DFT results

monoclinic K3AgAu2As2 in C2/m, monoclinic by HSE06 -> density 5.615 g/cm³, mean distance to the nearest neighbour 2.871 Å, lattice constant a 10.43 Å, lattice constant b 6.296 Å, lattice constant c 7.603 Å, β of the conventional cell 114.4 °
triclinic BaSrBiSbO6 in P-1, triclinic by r2SCAN -> elastic constant (C45) -3.7 GPa, elastic constant (C46) 6.5 GPa, elastic constant (C56) -1.3 GPa
cubic Ca6SnO8 in Fm-3m, cubic, point defect Cl_O, 24e (0.22, 0, 0), under optimal growth conditions for forming this defect by r2SCAN with HSE06 band edges (remark: further charges may be stable) -> formation energy with Fermi level at valence band top (charge +1) -1.77 eV, formation energy with Fermi level at valence band top (charge 0) 2.10 eV, formation energy with Fermi level at valence band top (charge -1) 5.83 eV
MgCd3Zn2Se6 in Cm, -1.5% biaxial strain in the (001) plane, other dimensions held by AK13 -> electron effective mass 0.23 m_e
Zn2GeSeS3 in Cm by evGW@r2SCAN -> theoretical band gap 4.08 eV
BiIn3Te4 in I4/mmm by r2SCAN+rVV10 -> states at Fermi level with spin-orbit coupling 0.54 per eV per atom
orthorhombic CaAgGa4 in Cmcm, orthorhombic by r2SCAN -> plasma frequency 4.58 eV, rms Fermi velocity 7.95 ×10⁵ m/s, resistivity times mean free path 19.9 ×10⁻¹⁶ Ω m², lowest plasma frequency 3.82 eV, highest plasma frequency 5.54 eV, resistivity times mean free path along best axis 14.5 ×10⁻¹⁶ Ω m²
TlI-type TlBr by r2SCAN+rVV10 -> isochoric specific heat at 298 K 0.174 J/(g K)
orthorhombic La3Rh7P2 in Cmmm, orthorhombic by r2SCAN -> unscreened plasma energy of free electrons 3.27 eV, least unscreened plasma energy over polarisations 2.74 eV, lowest plasmon 11.92 eV, sunlight absorbed by an opaque piece 43 %, daylight through a 10 nm film 21 %, width of hyperbolic range 0.00 eV
omeiite (OsAs2) in Pnnm by rev-vdW-DF2 -> lattice constant a 5.453 Å, lattice constant b 6.232 Å, lattice constant c 3.039 Å [lab value: a = 5.412, b = 6.19, c = 3.013 Å (diffraction, on the paper's own axes)]
X1-Ho2SiO5 by r2SCAN -> formation energy -3.69 eV/atom
orthorhombic Ta3RuN in Cmcm, orthorhombic by r2SCAN -> absorption of a small sphere in water (400 to 700 nm) 12 μm²/μm³, absorption of a small sphere in water (700 to 1350 nm) 4.3 μm²/μm³
GeCu2O4 in C2/c by r2SCAN -> volume 10.8 Å³/atom
monoclinic Ag8Zn4Ga in C2/m, monoclinic by r2SCAN -> reflectance (450 nm) 72 %, reflectance (550 nm) 75 %, reflectance (633 nm) 78 %, reflectance (650 nm) 79 %
trigonal NaLiMgS2 in P3m1, trigonal by PBEsol (remark: doubtful) -> lowest optical phonon at the zone centre (negative if imaginary) 127.4 cm⁻¹
Sc5Bi4Te in I4/m by r2SCAN -> resistivity at 300 K 25.0 μΩ cm
CuAlTe2 (110) [I-42d] on Ca3SnO (110) [Pm-3m] by r2SCAN+rVV10 -> work of separation 0.957 J/m², shortest distance across 2.67 Å, interface dipole 1.64 eV
cubic Ca12Cu6Ga in Im-3, cubic by r2SCAN -> formation energy -0.08 eV/atom
La2Zr2O7 in C2/m, (111) surface, ending in O over O and La, from the bulk band edges by r2SCAN -> surface electron affinity 1.32 eV
tetragonal ThNBr in P4/nmm, tetragonal, (001) biaxial strain, ε = -0.5% by PET-OMat-S (machine-learned potential) (remark: doubtful: it relaxed to a cell whose proportions differ from the given one's by over 8%; without LO-TO splitting) -> highest zone-center phonon 584 cm-1
La4Pd12In in Im-3m by r2SCAN -> volume 19.3 Å³/atom
YSbTe4 in P4/nmm by r2SCAN+rVV10 -> volume 29.9 Å³/atom
amorphous O62.5Al25Hf12.5, point defect N_O by HSE06 (remark: this method missed its lab check; a learned potential made the glass; often inside a band) -> standard deviation over sites of the vertical level above valence band (charge 0 to +1) 0.10 eV
TaNi6Ga in P-6m2 by r2SCAN -> states at Fermi level with spin-orbit coupling 0.42 per eV per atom
hexagonal BaNbS3 in P63/mmc, hexagonal by r2SCAN -> width of hyperbolic range 0.40 eV, mean interband ε2 from 800 to 2500 nm 4.1
RhRuF6 in P312 by r2SCAN -> hole mass (in the ab plane) 8.2 m_e, hole mass (along c) 3.7 m_e
LaIr2Al3 in C2/m by r2SCAN -> permittivity at 633 nm (ε1) -4.9, permittivity at 633 nm (ε2) 16
tetragonal MgCoPd6 in P4/mmm, tetragonal by r2SCAN -> elastic constant (C11) 182 GPa, elastic constant (C12) 148 GPa, elastic constant (C13) 135 GPa, elastic constant (C33) 192 GPa, elastic constant (C44) 70.8 GPa, elastic constant (C66) 82.3 GPa
orthorhombic Cs3NbSe4 in Pnma, orthorhombic by r2SCAN+rVV10 shifted to the HSE06 gap -> refractive index at 589 nm (along a) 2.30, refractive index at 589 nm (along b) 2.32, refractive index at 589 nm (along c) 2.30
monoclinic La2Ag3Sn2 in C2/m, monoclinic by r2SCAN -> elastic constant (C11) 111 GPa, elastic constant (C12) 48.6 GPa, elastic constant (C13) 38.6 GPa, elastic constant (C22) 110 GPa, elastic constant (C23) 50.0 GPa, elastic constant (C33) 111 GPa
cubic Ba4Ag in Pm-3m, cubic by r2SCAN -> reflectance (450 nm) 63 %, reflectance (550 nm) 52 %, reflectance (633 nm) 67 %, reflectance (650 nm) 69 %
NdCrO3 in Pnma by r2SCAN+U and HSE06 -> strongest infrared line 436 cm-1, strongest infrared line's intensity 707 km/mol, total infrared intensity 4760 km/mol, highest polar longitudinal frequency 711 cm-1